Simulation summary

- ordered Hf0.5Zr0.5O2 [Pc], Si_Hf–V_O complex, an ordered alloy: HSE06 hybrid DFT (remark: some electrons of Si_Hf(-2) may be the host's own) pair binding energy (positive if bound) for (Si_Hf-V_O) (q = -2) from Si_Hf (q = -2) + V_O (q = 0) 1.02 eV
- ML α-In2Se3 (octahedral In down) in contact with TaN (100): r²SCAN+rVV10 (remark: the sheet didn't stay whole) height of the monolayer above the substrate surface 2.548 Å, contact work function 3.145 eV, vacuum level shift on adding the 2D layer 1.203 eV
- C16H12ClNO2S [Cc]: r²SCAN+rVV10 ΔE_f -0.10 eV per atom
- monoclinic Mn2V6Ti [C2/m]: r2SCAN meta-GGA bulk resistivity times mean free path along the axis where the product is largest 13.9 ×10⁻¹⁶ Ω m²
- tetragonal ZnAu2Pd2 [I4/mmm]: r2SCAN meta-GGA ΔE_f -0.33 eV per atom
- Ba2Ti5O9 [Pmm2]: r²SCAN+U n-type DOS effective mass 1.0 m_e, CB effective density of states at 300 K 2.5e+19 per cm³, energy of the next same-spin conduction band above the lowest conduction band 0.15 eV, hole effective mass m_h* 1.0 m_e, effective hole mass for density of states calculations 0.96 m_e, effective DOS N_v (T = 300 K) 2.3e+19 per cm³
- trigonal LaLi2NaP2 [P-3m1], at 600 K: r2SCAN meta-GGA phonon frequency at 50% of cumulative κ_lat (grain size 100 nm) 63 1/cm, phonon frequency at 90% of cumulative κ_lat (grain size 100 nm) 206 1/cm
- Se2S [C2], F on S's site: DD-RSH-CAM (0/+) level relative to the valence band maximum 0.59 eV, donor ionization energy (0/+) 1.66 eV, acceptor ionization energy (−/0) 1.41 eV, (−/0) level's depth below the conduction band minimum 0.85 eV
- tetragonal Cr2BaP2 [I4/mmm]: r2SCAN meta-GGA reflectance at 450 nm 31 %, reflectance at 550 nm 34 %, reflectance at 633 nm 31 %, reflectance at 650 nm 31 %
- trigonal Rh9NbTa2 [P-3m1]: r2SCAN meta-GGA frequency of the lowest Γ-point optical mode (negative values denote imaginary frequencies) 97.65 1/cm
- monoclinic OsPr2LiO6 [P2_1/c]: r2SCAN meta-GGA total magnetization excluding 4f moments 0.00 μB per formula unit
- Y2ZnIn3 [P63/mmc]: r2SCAN meta-GGA In 5p electron count per atom (filled states) 2.4, occupied In 5p band center relative to the Fermi level -2.64 eV
- monoclinic Al4Zn2Y3 [C2/m]: r2SCAN meta-GGA elastic constant C46 1.6 GPa
- tetragonal BiNiPd6 [P4/mmm]: PBEsol+DMFT largest lasting magnetic moment of any d shell in the paramagnetic regime 0.798 Bohr magnetons, highest instantaneous on-site magnetic moment of the d electrons 1.051 Bohr magnetons
- tetragonal SnPbTe2 [P4/mmm]: HSE06 hybrid DFT (remark: without spin-orbit coupling) theoretical band gap E_g 0.28 eV
- hexagonal Zn3YP3 [P6_3/mmc]: r²SCAN shifted to the HSE06 gap static index of refraction (electronic only) 3.29, ε_inf 10.8, refractive index at a wavelength of 589 nm 4.03, birefringence in the long-wavelength limit 0.057, Δn(589 nm) 0.084, photon energy hν at the 1 per micron onset of direct absorption 2.07 eV
- monoclinic HgCdZnS3 [Cc]: Stillinger-Weber (force field) volume 23.1 Å³ per atom
- tetragonal Pt2Ti2La [I4/mmm]: r2SCAN meta-GGA plasma energy ħω_p 4.29 eV, v_F,rms 4.23 ×10⁵ m/s, ρ_0λ product 11.7 ×10⁻¹⁶ Ω m², minimum plasma frequency 3.79 eV, highest plasma frequency ω_p in any direction 4.52 eV, electrical resistivity times electron mean free path (ρ·λ) for transport along the best axis 10.7 ×10⁻¹⁶ Ω m²
- hexagonal MoGe2 [P6_222], +1.5% biaxial strain in the (0001) plane: r²SCAN+D3(BJ)-ATM volume 15.2 Å³ per atom; vs experiment: unstrained MoGe2 (Pnma): volume 15.65 Å³/atom (diffraction)
- tetragonal NiRh2MgN [P4/mmm], V_N (q = 0), 30-atom cell: HSE06 hybrid DFT near-Fermi-level density of states (DOS, window half-width ≈ 0.4 eV) 0.392 states/eV per atom
- LaMgIrSi2 [I-4m2]: r2SCAN meta-GGA La 5d electron count per atom (filled states) 2.4, occupied La 5d band center relative to the Fermi level -2.42 eV, La 4f electron count per atom (filled states) 0.2, occupied La 4f band center relative to the Fermi level -1.85 eV, Ir 5d electron count per atom (filled states) 8.2, occupied Ir 5d band center relative to the Fermi level -2.56 eV
- orthorhombic TaLi3Se2Te2 [Cmm2]: HSE06 hybrid DFT ΔE_f -0.98 eV per atom
- Nb6NiAs2 [P-62m]: r2SCAN meta-GGA average Bader volume of Nb 15.8 Å³, average Bader volume of Ni 15.0 Å³, average Bader volume of As 20.0 Å³
- La2CuGe [P21/m]: r2SCAN meta-GGA bulk resistivity times mean free path along the axis where the product is largest 62.4 ×10⁻¹⁶ Ω m²
- K6MgO4 [P63mc]: r2SCAN meta-GGA (remark: signs depend on the cell's orientation) Pockels tensor component r33 (electronic part) 1.05 pm/V, Pockels tensor component r13 (electronic part) 0.05 pm/V, Pockels tensor component r51 (electronic part) 0.05 pm/V
- orthorhombic BiTi2 [Cmcm]: r2SCAN meta-GGA distance between the nearest titanium and bismuth atoms 2.90 Å, nearest-neighbour Ti–Ti distance 2.92 Å
- ScInAl2N4 [Cmmm]: SCAN+rVV10 theoretical band gap E_g 2.51 eV
- monoclinic NbSmO4 [C2/c]: r2SCAN meta-GGA G-modulus 57.0 GPa, Young's modulus E 151 GPa, Poisson coefficient 0.32, theoretical density 6.57 g/cm^3, bulk modulus 134 GPa, A_U 1.1
- Cmcm ZrSi2(010) on Fm-3m LiBr(100): r²SCAN+rVV10 d_min (film–substrate) 2.96 Å
- orthorhombic AlFeH3 [Cmcm]: r²SCAN+rVV10 distance between the nearest iron and hydrogen atoms 1.53 Å, distance between the nearest aluminum and hydrogen atoms 2.11 Å
- cubic Hf4N [Pm-3m], -1.5% uniaxial strain along [001]: DFT (PBEsol) frequency of the lowest Γ-point optical mode (negative values denote imaginary frequencies) 119.4 1/cm
- tetragonal Nb3As [P4_2/n]: r2SCAN meta-GGA absorptive part of the interband relative permittivity at 3 eV 18, absorptive part of the interband relative permittivity at 5 eV 12